With r2SCAN+rVV10, we obtain for SrWO4(101) deposited on Ge(111), lattice match 3 a work of separation of 0.471 J/m², a shortest distance across of 1.97 Å and an interface dipole of -1.46 eV.
Calculations on FrZnVF6 (Imma) with HSE06 hybrid DFT yield a sizes of the largest moments within atomic spheres (V) of 1.53 μB.
Calculations on Te vacancy in Cu2GaAlTe4 (I-4) (in the growth that favours it most) with r2SCAN+rVV10 with HSE06 band edges (remark: further charges may be stable) yield a formation energy with Fermi level in mid gap of 2.41 eV.
With r2SCAN meta-GGA, we obtain for FeRh4CuIn2 intermetallic (P4/mmm, No. 123) a mean Bader charge (Fe) of 0.73 e, a mean Bader charge (Rh) of -0.57 e, a mean Bader charge (Cu) of 0.17 e and a mean Bader charge (In) of 0.70 e.
With r2SCAN with HSE06 band edges, we obtain for a Mg_{i} center in magnesium metagermanate ilmenite a unpaired electrons (charge +2) of 0.00, a unpaired electrons (charge +1) of 1 and a unpaired electrons (charge 0) of 0.00.
With r2SCAN meta-GGA, we obtain for Sc4CSe2S (P2/m, No. 10) a wavelength (dip in reflectance) of 700 nm and a reflectance (dip in reflectance) of 24 %.
With r2SCAN with HSE06 band edges, we obtain for a film of Be on AlSb(110) (remark: this method failed a lab check: a barrier's change between two contacts on one III–V crystal; this method failed a lab check: a barrier's change between two nitrides or other such compounds on Si or Ge) an electron barrier of 0.75 eV and a hole barrier of 0.82 eV.
Calculations on CsK3Na2As2 (P3m1) with r2SCAN+rVV10 yield a hole mass (in the ab plane) of 3.4 m_e and a hole mass (along c) of 4.0 m_e.
Calculations on ZrPd5Al intermetallic (P4/mmm, No. 123) with r2SCAN meta-GGA yield a quadrupole coupling size (Al) of 0.967 MHz and a highest NQR line (Al) of 0.290 MHz.
Calculations on a film of Ir2Si on β-Ga2O3(001) with r2SCAN meta-GGA yield an interface energy of 1.27 J/m².
Calculations on IrF3(0001) contacted by Cu(111) with r2SCAN+rVV10 with HSE06 band edges (remark: this method failed a lab check: a barrier's change between two metals on one substrate) yield an electron barrier of 2.34 eV and a hole barrier of 0.891 eV.
With r2SCAN meta-GGA, we obtain for Ti4AlC2Bi (P-6m2) a field gradient Vzz (Al) of -4.97 ×10²¹ V/m², a field gradient's asymmetry (Al) of 0.00, a quadrupole coupling size (Al) of 17.6 MHz, a highest NQR line (Al) of 5.29 MHz, a field gradient Vzz (C) of 0.24 ×10²¹ V/m² and a field gradient's asymmetry (C) of 0.00.
Calculations on a Pb_{Ge} center (site 1 of 3) in rhodium germanide Rh5Ge7 (I4mm, No. 107) (1 in 21) with HSE06 hybrid DFT yield a substitution energy of 0.92 eV.
With r2SCAN meta-GGA, we obtain for the erbium zirconium nitride Er3ZrN4 (Cmmm, No. 65) (remark: 4f moments left out) a net moment of 0.00 μB per atom.
Calculations on HgYAuGa intermetallic (F-43m, No. 216) with r2SCAN meta-GGA yield a density of states within about 0.2 eV of the Fermi level of 0.364 states/eV per atom.
Calculations on free carriers (electrons) in orthorhombic tin(II) sulfide (Pnma, No. 62) with r2SCAN+SOC (remark: The undoped crystal's own electrons and holes change the coefficient by 10 μV/K or more up to 10¹⁸ per cm³ at 600 K and up to 10¹⁹ at 900 K, and the second set's often at heavier doping and lower temperature too. Those values hang on the gap, and on giving electrons and holes the same relaxation time. r2SCAN usually makes a gap too narrow. HSE06 gives these bands a gap of 0.66 eV) yield a highest power factor over relaxation time (300 K) of 3.6 ×10¹⁰ W/(m K² s), a highest power factor over relaxation time (600 K) of 12 ×10¹⁰ W/(m K² s) and a highest power factor over relaxation time (900 K) of 36 ×10¹⁰ W/(m K² s).
Calculations on Ta2Nb9 intermetallic (C2/m, No. 12) with r2SCAN meta-GGA yield a states at the Fermi level per eV per atom of its element (Ta 5d) of 1.15 and a states at the Fermi level per eV per atom of its element (Nb 4d) of 1.20.
With r2SCAN+rVV10, we obtain for C9H8O4S (P-1, No. 2) a hole mass (at 26° from [1−11]) of 1.3 m_e and a hole mass (at 17° from [11−1]) of 3.6 m_e.
With r2SCAN+U, we obtain for BaLa2CoO5 (Immm) a gap slope with pressure of -36.6 meV/GPa, a computed gap slope with log volume of 4.41 eV, a computed least direct gap slope with log volume of 4.30 eV, a log moment slope with log volume of 0.04 and a hydrostatic bulk modulus of 120 GPa.
With DD-RSH-CAM, we obtain for a H_{i} center in Ca2Ge3O8 (C2/m, No. 12) a transition level above valence band (+1/-1) of 5.61 eV and a transition level below conduction band (+1/-1) of 1.25 eV.
Calculations on Fe7CoN2 (Fm-3m) with r2SCAN meta-GGA yield an energy of formation of -0.05 eV per atom.
With r2SCAN+U, we obtain for the cadmium zinc manganese oxide CdZnMn2O4 (I-4, No. 82) a shear modulus of 25 GPa and a Young's modulus of 70 GPa.
Calculations on the BiF2Cl(001) surface (Cmcm, No. 63) (14.3 Å film) with HSE06 hybrid DFT yield a computed smallest direct gap of 4.627 eV.
Calculations on the strontium silver zinc silicide Sr2AgZn4Si3 (P-4m2, No. 115) with r2SCAN meta-GGA yield a permittivity at 633 nm (ε1) of 8.3 and a permittivity at 633 nm (ε2) of 16.
Calculations on the zinc beryllium selenide ZnBeSe2 (Pmc2_1, No. 26) with r2SCAN meta-GGA yield a bulk over shear modulus of 1.79, a longitudinal sound speed of 5.07 km/s, a transverse sound speed of 2.87 km/s, a mean sound speed of 3.19 km/s, a Debye temperature of 351 K and a minimum lattice thermal conductivity of 0.82 W/(m K).
With r2SCAN+rVV10, we obtain for KS3 (P21/c) a bulk modulus of 14 GPa.
With r2SCAN meta-GGA, we obtain for Ba3NiON2 (P4/mmm, No. 123) a net moment of 0.00 μB per atom.
Calculations on electrons in Hf(SO4)2 (Pnma) with HSE06+SOC yield a Seebeck coefficient at 300 K (doping 1e+18 per cm³) of -646 μV/K, a Seebeck coefficient at 300 K (doping 1e+19 per cm³) of -448 μV/K, a Seebeck coefficient at 300 K (doping 1e+20 per cm³) of -252 μV/K and a Seebeck coefficient at 300 K (doping 1e+21 per cm³) of -77 μV/K.
Calculations on ordered Sr0.8Ca0.2O (I4/m, No. 87) with a hybrid's calculation of manganese's light (HSE06 ΔSCF on r2SCAN+U's structure, scaled to measurement) yield an energy of Mn²⁺'s emission of 1.946 eV.
Calculations on SrMgAl2 (Cmcm) with r2SCAN meta-GGA yield an interband ε2 (3 eV) of 13 and an interband ε2 (5 eV) of 3.3.
Calculations on free carriers (electrons) in GeOSe (P2_1/c, No. 14) with r2SCAN+SOC yield a highest power factor over relaxation time (with a coefficient of at least 100 microvolt per K, 300 K) of 5.7 ×10¹⁰ W/(m K² s).
Calculations on the Cl_{C}–F_{i} center in 4H-carborundum with HSE06 hybrid DFT (remark: shallow levels aren't counted) yield a highest stable charge of 2 e and a lowest stable charge of -1 e.